Laboratory data

[experimental] FeH4Ru2C6Cl6O8 (P21/c, 54 atoms per cell, 120 K, diffraction): volume of the unit cell = 929 Å³
[experimental] V2S2O11 (P21/c, Z = 4, diffraction): volume of the unit cell = 808 Å³
[experimental] NiSeO4 (Cmcm, Z = 4, diffraction): volume of the unit cell = 278 Å³
[experimental] NaB(CN)4 (Fd-3m, Z = 8, X-ray diffraction): volume of the unit cell = 1590 Å³
[experimental] UPt4Ge12 (Im-3, Z = 2, 300 K, X-ray diffraction): volume of the unit cell = 634 Å³
[experimental] SrTaO2N (alloy, I4/mcm, 20 atoms per cell, diffraction): volume of the unit cell = 262 Å³
[experimental] UAu2Si2 (I4/mmm, Z = 2, 8 K, X-ray powder diffraction): volume of the unit cell = 182 Å³
[experimental] XeF2 (solid, I4/mmm, 6 atoms per cell): volume of the unit cell = 131 Å³